r2SCAN gives Fe3VSe4 [P-4] a magnetic moment of 0.00 μB/atom.
r2SCAN+U predicts that Tl2V5O13 [I4mm] has a magnetic moment of 0.00 μB/atom.
r2SCAN gives Gd2MgO4 [Fd-3m] a magnetic moment of 0.00 μB/atom.
r2SCAN predicts that Ti2NbAl2 [Pnma] has a magnetic moment of 0.00 μB/atom.
r2SCAN+U gives Be2CoF6 [C2/c] a magnetic moment of 0.00 μB/atom.
r2SCAN gives zinc-blende aluminium phosphide a magnetic moment of 0.00 μB/atom.
r2SCAN predicts that YScCo2Ga [Imm2] has a magnetic moment of 0.00 μB/atom.
TASK gives Na2NiO2 [P-3m1] a magnetic moment of 0.27 μB/atom.
r2SCAN+rVV10 predicts that NiSc2Se5 [P2_1/m] has a magnetic moment of 0.00 μB/atom.
HSE06 predicts that FePt4Pd [P4/mmm] has a magnetic moment of 0.87 μB/atom.
r2SCAN gives Ba3BiO [Pm-3m] a magnetic moment of 0.00 μB/atom.
r2SCAN gives Tc4Os3Al [Pmm2] a magnetic moment of 0.00 μB/atom.
r2SCAN gives Mg2ZrO3 [P31m] a magnetic moment of 0.00 μB/atom.
r2SCAN predicts that VMn4Ni15 [P4/mmm] has a magnetic moment of 1.10 μB/atom.
r2SCAN gives SrPrCo4P4 [P4/mmm] (remark: 4f moments left out; the magnetic order is undecided) a magnetic moment of 0.00 μB/atom.
r2SCAN predicts that Lu3Al2 [P4_2/mnm] has a magnetic moment of 0.00 μB/atom.
HSE06 predicts that LiLaRe2O6 [R3] has a magnetic moment of 0.00 μB/atom.
r2SCAN predicts that YFe2Ga3 [Cmcm] has a magnetic moment of 0.00 μB/atom.
r2SCAN gives Ti3Nb2CN4 [C2/m] a magnetic moment of 0.00 μB/atom.
r2SCAN predicts that MnIn2SnO6 [R3] (+3% biaxial strain parallel to (10-10)) has a magnetic moment of 0.50 μB/atom.
r2SCAN gives TaVO3F4 [Pm] a magnetic moment of 0.00 μB/atom.
r2SCAN+U gives CsMoF4 [P2_1/c] a magnetic moment of 0.00 μB/atom.
r2SCAN predicts that CrNiP [Pnma] has a magnetic moment of 1.00 μB/atom. Experiment gives CrNiP (Pnma) a saturation moment per atom of 0.272 μB (polycrystal, 4.2 K, SQUID magnetometry).
r2SCAN gives VCu5Zn4 [P4/mmm] a magnetic moment of 0.00 μB/atom.
r2SCAN+rVV10 gives Ge3Sb4 [P2_1/m] a magnetic moment of 0.00 μB/atom.
r2SCAN predicts that Sr2GeO3 [P1] has a magnetic moment of 0.00 μB/atom.
r2SCAN predicts that Li2HgSiO4 [I-42m] has a magnetic moment of 0.00 μB/atom.
r2SCAN predicts that Co4ZnGe2 [R-3m] has a magnetic moment of 0.00 μB/atom.
r2SCAN gives YZr2Ga [Cmcm] a magnetic moment of 0.00 μB/atom.
r2SCAN predicts that CsKTiMoN4 [Pca2_1] has a magnetic moment of 0.00 μB/atom.
r2SCAN+U predicts that CuTiTeO6 [C2/c] has a magnetic moment of 0.00 μB/atom.
r2SCAN gives Gd2AgSi3 [Imm2] a magnetic moment of 0.00 μB/atom.